Simulation summary

r2SCAN+rVV10 gives C13H13FO4 (P2_1, monoclinic) a computed minimum vertical gap between the valence and conduction bands of 4.50 eV.
r2SCAN+rVV10 with HSE06 band edges gives Pnma Sb2Se3(100) on Pm-3m SrTiO3(100) a ΔE_v (film relative to the substrate) of 1.44 eV and a ΔE_c (film relative to the substrate) of -0.551 eV.
DFT-r2SCAN predicts that Tl2TiBrCl5 (I4mm) has a r2SCAN-calculated gap in the absence of spin-orbit effects of 1.95 eV.
DFT-r2SCAN predicts that Mg8Fe2O11 (P-3m1, trigonal) has a calculated density of 3.80 g/cm3, a signed distance to the hull of all other phases (positive above) of 49 meV/atom and a cohesion energy of 5.21 eV per atom.
DFT-r2SCAN predicts that Eu2O2S (P-3m1, trigonal) has a worst-axis ρ_0λ of 74.6 ×10⁻¹⁶ Ω m² and a charge-current spin polarization P_j of 100 %.
r2SCAN+rVV10 gives Cs3In2I7 (I4/mmm) a band center ε_5p − E_F of occupied I states of -2.81 eV.
r2SCAN+rVV10 gives C24H16Cl4I2N4O4Ru2 (P-1, triclinic) an E_hull of 210 meV/atom, a cohesion energy of 5.15 eV per atom, a calculated density of 2.29 g/cm3 and an E_form (SOC) of -0.247 eV per atom.
DFT-PBEsol predicts that LiSb3O4Br2 (Amm2, orthorhombic) (on the lattice of LiSb3O4Cl2) has an ε(0) of 30.6.
r2SCAN+rVV10 shifted to the HSE06 gap gives selenium (Se) (Cc, monoclinic) a computed absorption edge offset above E_g of 0.09 eV, an energy at which direct absorption first reaches 10 per micrometre of 1.75 eV, a direct optical absorption coefficient α at λ = 589 nm of 35 per μm and an ideal solar cell efficiency η (thickness L = 0.5 μm, direct absorption) of 29.9 %.
r2SCAN+rVV10 predicts that K4EuGe2Se6 (C2) has a mean net atomic charge of K from Bader analysis of 0.80 e, a mean net atomic charge of Eu from Bader analysis of 1.49 e, a mean net atomic charge of Ge from Bader analysis of 0.79 e and a mean net atomic charge of Se from Bader analysis of -1.05 e.
r2SCAN+rVV10 predicts that Ca3Te2Se (P63/mmc) has an E_f of -2.01 eV per atom.
When unstrained ZrGeO4 (I41/a) is measured, the volume is 10.41 Å³/atom (diffraction). MACE-MPA-0 (machine-learned potential) predicts that zirconium germanate (ZrGeO4) (Cmmm, orthorhombic) (-0.75% biaxial strain in the (001) plane) has an atomic volume of 11.4 A^3/atom.